Calculated properties

compound  symmetry  case  method  remark  result  experiment
WYN3  Cmcm, No. 63  -  HSE06 hybrid DFT  -  calculated lowest direct bandgap 2.52 eV; calculated E_gap with SO coupling 2.08 eV; calculated SOC-corrected minimum direct gap 2.54 eV  -
AgNO2  Imm2, No. 44  -  HSE06 hybrid DFT  -  calculated lowest direct bandgap 3.15 eV; calculated E_gap with SO coupling 2.64 eV  -
BaNb2O11P2  R-3m, No. 166  electron carriers  HSE06 + SOC  -  Seebeck coefficient at 600 K and a carrier concentration of 1e+18 cm⁻³ -689 uV/K; Seebeck coefficient at 600 K and a carrier concentration of 1e+19 cm⁻³ -492 uV/K; Seebeck coefficient at 600 K and a carrier concentration of 1e+20 cm⁻³ -309 uV/K; Seebeck coefficient at 600 K and a carrier concentration of 1e+21 cm⁻³ -180 uV/K  -
4H-ZnS  -  -  an optimally tuned hybrid with spin-orbit coupling  -  calculated electronic band gap 4.05 eV  band gap = 3.85 eV (4H)
AlN  -  Hf replacing Al neighboring Y replacing Al (Hf(Al)–Y(Al))  HSE06 hybrid DFT  -  (0/+) thermodynamic transition level above the valence band edge 4.54 eV; (0/+) thermodynamic transition level below the conduction band edge 1.06 eV; (-/0) thermodynamic transition level above the valence band edge 5.17 eV; (-/0) thermodynamic transition level below the conduction band edge 0.43 eV  -
Ba2OSe  P4/nmm  holes  r²SCAN + SOC  -  max. power factor/τ (T = 300 K) 17 ×10¹⁰ W/(m K² s); max. power factor/τ (T = 600 K) 41 ×10¹⁰ W/(m K² s); max. power factor/τ (T = 900 K) 57 ×10¹⁰ W/(m K² s)  -
Nb3Cs2O5Cl7 (100)  C2/c, No. 15  Cs termination above 3 Cl  r²SCAN+rVV10  -  specific surface energy 0.19 J m-2  -
Al2Ca3As4  C2/c, No. 15  -  r²SCAN + SOC  -  undoped electrical conductivity over relaxation time at 900 K 0.00097 ×10¹⁸ per Ω m s  -
Co2Ca2CSi  C2/m, No. 12  -  r2SCAN meta-GGA  -  D(E) averaged from about 0.4 eV below to about 0.4 eV above E_F 0.376 states/eV per atom  -
Hf7Sr2O16  R-3, No. 148  -  r2SCAN meta-GGA  -  enthalpy of formation -3.74 eV per atom  -
VAl2O4  Imma, No. 74  -  r²SCAN+U  -  volume 9.6 Å3/atom  -
Cu2La2Si  Cmmm, No. 65  -  r2SCAN meta-GGA  -  V_zz at the La nucleus 16.2 ×10²¹ V/m²; EFG asymmetry (La) 0.25; modulus of the lanthanum nuclear quadrupole coupling e²Qq/h 80.9 MHz; highest NQR transition frequency for La 17.2 MHz; V_zz at the Cu nucleus 6.56 ×10²¹ V/m²; EFG asymmetry (Cu) 0.45  -
LuNi2SiH  Cmcm  -  r2SCAN meta-GGA  -  calculated electronic band gap 0.00 eV  -
Ga2SrSi2O8 feldspar  -  -  HSE06 hybrid DFT  -  ion-clamped dielectric constant 2.59; index of refraction (n) 1.61; birefringence magnitude 0.016; normal-incidence reflectivity from ε_∞ 0.054; electronic polarizability α_e 15.1 Å³ per formula unit  -
AgAuYMg  -  (110)-oriented film, ~7 Å thick, outermost Ag replaced by Hg  DFT (PBEsol)  -  work function φ 3.60 eV  -
Al2Pd9V  P4/mmm, No. 123  -  r2SCAN meta-GGA  -  ρλ figure of merit along the worst transport axis 30.6 ×10⁻¹⁶ Ω m²  -
NpNa5O6  C2/m, No. 12  electron carriers  r²SCAN + SOC  The undoped crystal's own electrons and holes change the coefficient by 10 μV/K or more up to 10¹⁹ per cm³ at 600 K and up to 10²⁰ at 900 K, and the second set's often at heavier doping and lower temperature too. Those values, of which some even have their sign reversed, hang on the gap, and on giving electrons and holes the same relaxation time. r2SCAN usually makes a gap too narrow. HSE06 gives these bands a gap of 2.94 eV; The electrons are so heavy that they may hop rather than move in bands, which the calculation assumes  Seebeck coefficient at 300 K and a carrier concentration of 1e+18 cm⁻³ -820 uV/K; Seebeck coefficient at 300 K and a carrier concentration of 1e+19 cm⁻³ -622 uV/K; Seebeck coefficient at 300 K and a carrier concentration of 1e+20 cm⁻³ -423 uV/K; Seebeck coefficient at 300 K and a carrier concentration of 1e+21 cm⁻³ -218 uV/K  -
CaSrN2  C2/m, No. 12  -  r2SCAN meta-GGA  -  N rms displacement from equilibrium along a, ⟨u_a²⟩^(1/2), at 298 K 0.109 Å; rms displacement u_rms of N along [010] at T = 298 K 0.105 Å; r.m.s. amplitude of thermal vibration of N along the c-axis at T = 298 K 0.101 Å  -
PtPd3Mg2  Cmmm, No. 65  -  r2SCAN meta-GGA  -  G 50.3 GPa; E 135 GPa; Poisson's ratio (μ) 0.34; density ρ 10.1 g/cc; bulk modulus B 138 GPa; elastic anisotropy (universal index) 1.2  -
LaPt2B  P6222  electrons  r²SCAN + SOC  The undoped crystal's own electrons and holes change the coefficient by 10 μV/K or more up to 10²¹ per cm³ at 300 K, up to 10²¹ at 600 K and up to 10²¹ at 900 K, and the second set's often at heavier doping and lower temperature too. Those values hang on the overlap, and on giving electrons and holes the same relaxation time. r2SCAN can close a real gap. HSE06 gives these bands no gap  Seebeck coefficient at 900 K and a carrier concentration of 1e+18 cm⁻³ -3 uV/K; Seebeck coefficient at 900 K and a carrier concentration of 1e+19 cm⁻³ -3 uV/K; Seebeck coefficient at 900 K and a carrier concentration of 1e+20 cm⁻³ -4 uV/K; Seebeck coefficient at 900 K and a carrier concentration of 1e+21 cm⁻³ -7 uV/K  -
InGa7Sb8  F-43m  neutral In vacancy, In-rich  r²SCAN+rVV10  -  unrelaxed defect formation energy 2.93 eV  -
HoSeBr  Pmmn, No. 59  Li interstitial (Li(i))  the study of a defect (r²SCAN+rVV10, against HSE06's band edges)  -  E_form (mid-gap Fermi level, growth conditions favoring the defect) -0.67 eV; formation energy of the interstitial with the Fermi level at midgap, referenced to the pure element -1.87 eV  -
SnHf2GeO8  Cmm2, No. 35  neutral Sn-on-Ge antisite (Sn(Ge)), 48-atom supercell, elemental reference states  r²SCAN+SOC  doubtful: it includes the strain energy of another functional's geometry  E_form -0.32 eV  -
Pd2B  P6_3/mmc, No. 194  -  HSE06 hybrid DFT  -  volume 12.4 Å3/atom  Pd2B (Pnnm): volume = 12.47 Å³/atom (diffraction)